[r²SCAN and HSE06] RbNa7Co2O6 in C2/m: high-frequency relative permittivity = 2.96, phonon contribution to the static permittivity = 6.61, refr. index = 1.72, birefringence magnitude = 0.050, below-gap reflectance = 0.070, electronic polarizability volume = 23.4 Å³ per formula unit
[HSE06] HfTi3O8 in Ia-3: high-frequency relative permittivity = 6.04, lowest optical phonon frequency at Γ = -131 cm^-1, top of the phonon spectrum at Γ with the LO–TO correction applied = 783 cm^-1
[HSEsol] stannite Cu2CdSiTe4: high-frequency relative permittivity = 9.18, lowest optical phonon frequency at Γ = 46 cm^-1, top of the phonon spectrum at Γ with the LO–TO correction applied = 383 cm^-1
[HSE06] Ba2Mn(OH)6 in P21/c: high-frequency relative permittivity = 2.94, refr. index = 1.72, birefringence magnitude = 0.009, below-gap reflectance = 0.069, electronic polarizability volume = 15.5 Å³ per formula unit
[HSE06] ZnMnS2 in P3m1: high-frequency relative permittivity = 5.09, refr. index = 2.26, birefringence magnitude = 0.005, below-gap reflectance = 0.149, electronic polarizability volume = 11.3 Å³ per formula unit
[r²SCAN and r²SCAN+rVV10] ZnIn2Se4 (zinc indium selenide) in I-4: high-frequency relative permittivity = 6.87, phonon contribution to the static permittivity = 3.29, refr. index = 2.62, birefringence magnitude = 0.009, below-gap reflectance = 0.200, electronic polarizability volume = 29.6 Å³ per formula unit [expt.: ZnIn2Se4 (I-4): electronic permittivity 6.84 (film, nanostructure, transmittance and reflectance)]
[HSE06] SeS (selenium monosulfide) in Fddd: high-frequency relative permittivity = 3.92, refr. index = 1.98, birefringence magnitude = 0.463, below-gap reflectance = 0.108, electronic polarizability volume = 8.35 Å³ per formula unit
[HSE06] Mg2CdSeS2 in Cmc21: high-frequency relative permittivity = 4.37, refr. index = 2.09, birefringence magnitude = 0.026, below-gap reflectance = 0.125, electronic polarizability volume = 18.5 Å³ per formula unit
[HSE06] rhombohedral boron monosulfide: high-frequency relative permittivity = 5.68, refr. index = 2.38, birefringence magnitude = 0.600, below-gap reflectance = 0.167, electronic polarizability volume = 3.99 Å³ per formula unit
[HSE06] Sb2SeS2 in C2/m: high-frequency relative permittivity = 10.0, refr. index = 3.17, birefringence magnitude = 1.179, below-gap reflectance = 0.270, electronic polarizability volume = 23.8 Å³ per formula unit
[r²SCAN+U and HSE06] BaVMoO6 in C2 (remark: has imaginary modes): high-frequency relative permittivity = 4.39, refr. index = 2.10, birefringence magnitude = 0.413, below-gap reflectance = 0.125, electronic polarizability volume = 16.6 Å³ per formula unit, highest polar LO phonon frequency = 801 cm^-1
[HSE06] CaNi2O4 in P2/c: high-frequency relative permittivity = 5.25, refr. index = 2.29, birefringence magnitude = 0.583, below-gap reflectance = 0.154, electronic polarizability volume = 10.9 Å³ per formula unit
[r²SCAN and r²SCAN+rVV10] Ba2YTaS6 in Fm-3m (remark: has imaginary modes): high-frequency relative permittivity = 8.14, refr. index = 2.85, birefringence magnitude = 0.000, below-gap reflectance = 0.231, electronic polarizability volume = 42.9 Å³ per formula unit, highest polar LO phonon frequency = 426 cm^-1
[r²SCAN] CaV2O6 (calcium metavanadate) in C2/m: high-frequency relative permittivity = 3.74, phonon contribution to the static permittivity = 7.51, refr. index = 1.93, birefringence magnitude = 0.247, below-gap reflectance = 0.101, electronic polarizability volume = 14.5 Å³ per formula unit
[r²SCAN] La3AgO6 in P2/m: high-frequency relative permittivity = 5.23, phonon contribution to the static permittivity = 13.7, refr. index = 2.29, birefringence magnitude = 0.393, below-gap reflectance = 0.153, electronic polarizability volume = 21.6 Å³ per formula unit
[HSE06] AgCuAl2Te4 in I-42m: high-frequency relative permittivity = 7.56, refr. index = 2.75, birefringence magnitude = 0.043, below-gap reflectance = 0.218, electronic polarizability volume = 37.4 Å³ per formula unit
[r²SCAN] MgZn3Se4 in P-43m: high-frequency relative permittivity = 5.78, phonon contribution to the static permittivity = 2.99, refr. index = 2.40, birefringence magnitude = 0.000, below-gap reflectance = 0.170, electronic polarizability volume = 27.7 Å³ per formula unit
[r²SCAN and r²SCAN+rVV10] HgGeSe in P3m1: high-frequency relative permittivity = 10.9, phonon contribution to the static permittivity = 1.82, refr. index = 3.30, birefringence magnitude = 0.124, below-gap reflectance = 0.286, electronic polarizability volume = 15.0 Å³ per formula unit
[r²SCAN] monoclinic caesium hydrogen sulfate: high-frequency relative permittivity = 2.27, phonon contribution to the static permittivity = 3.23, refr. index = 1.51, birefringence magnitude = 0.041, below-gap reflectance = 0.041, electronic polarizability volume = 8.18 Å³ per formula unit
[r²SCAN+U and HSE06] LaMnSbO6 in P312: high-frequency relative permittivity = 4.28, phonon contribution to the static permittivity = 11.3, refr. index = 2.07, birefringence magnitude = 0.187, below-gap reflectance = 0.121, electronic polarizability volume = 14.8 Å³ per formula unit
[r²SCAN and r²SCAN+rVV10] La4N2Se3 in C2/c: high-frequency relative permittivity = 6.79, phonon contribution to the static permittivity = 12.2, refr. index = 2.61, birefringence magnitude = 0.075, below-gap reflectance = 0.198, electronic polarizability volume = 35.7 Å³ per formula unit
[r²SCAN] B-type terbium sesquioxide: high-frequency relative permittivity = 4.13, phonon contribution to the static permittivity = 17.9, refr. index = 2.03, birefringence magnitude = 0.042, below-gap reflectance = 0.116, electronic polarizability volume = 8.51 Å³ per formula unit [expt.: Tb2O3 (Ia-3): refractive index 1.964 (at 589 nm, only one index listed); Tb2O3 (cubic C-type, Ia-3): electronic permittivity 4.5]
[r²SCANh] brizziite (sodium antimonate): high-frequency relative permittivity = 2.99, lowest optical phonon frequency at Γ = 159 cm^-1, top of the phonon spectrum at Γ with the LO–TO correction applied = 712 cm^-1
[HSE06] ZnNiF5 in C2/c: high-frequency relative permittivity = 2.86, refr. index = 1.69, birefringence magnitude = 0.212, below-gap reflectance = 0.066, electronic polarizability volume = 7.43 Å³ per formula unit